DFT results

r2SCAN+rVV10 predicts that K2LiIrCl6 (potassium lithium iridium chloride) (P-3m1, trigonal) has a mean atomic volume of 24 Å3/atom. PET-MAD-S 1.6 (machine-learned potential) predicts that SnAl2GeP4 (Amm2, orthorhombic) (Amm2-type order, 100% pairs of dissimilar atoms) has a mean atomic volume of 21 Å3/atom. r2SCAN predicts that NdErFe17 (R3m) has a mean atomic volume of 14 Å3/atom. r2SCAN+rVV10 gives SnP2S7 (C2/c, monoclinic) a mean atomic volume of 24 Å3/atom. Measurements on unstrained InAs (F-43m) find a volume of 27.79 Å³/atom (diffraction). rMS-RPBEl predicts that wurtzite InAs (P63mc) (+3% uniaxial strain along [0001]) has a mean atomic volume of 30 Å3/atom. When SiS2 (I-42d) is measured, the volume is 21.34 Å³/atom (diffraction). vdW-DF-cx predicts that CdI2-type SiS2 has a mean atomic volume of 18 Å3/atom. r2SCAN gives NaSbTeO6 (P-31c, trigonal) a mean atomic volume of 13 Å3/atom. r2SCAN gives intermetallic PdPtAu2Sn6 (P2_1/c, monoclinic) a mean atomic volume of 23 Å3/atom.